The atomic electron affinity of calcium is 2.4 kJ/mol.

Chlorine has an atomic electron affinity of 349 kJ/mol.